The element Nd has a first electron affinity of 9.4 kJ/mol.